Calculated properties

r²SCAN run on geikielite (MgTiO3) (R-3) finished: axial thermal expansivity (1/a)(da/dT) at room temperature = 6.9 10⁻⁶/K, b-axis CTE at room temperature = 6.9 10⁻⁶/K, α_c(300 K) = 10.7 10⁻⁶/K; vs measured: linear thermal expansion coefficient 7.9 10⁻⁶/K (powder, in the basal plane, 298 to 473 K, high-temperature XRD), linear thermal expansion coefficient 11 10⁻⁶/K (geikielite, powder, along c, 298 K, 25 C value of fit over 25-890 C, X-ray diffraction)
r²SCAN run on BaPd5 (P6/mmm) finished: axial thermal expansivity (1/a)(da/dT) at room temperature = 13.0 10⁻⁶/K, b-axis CTE at room temperature = 13.0 10⁻⁶/K, α_c(300 K) = 11.8 10⁻⁶/K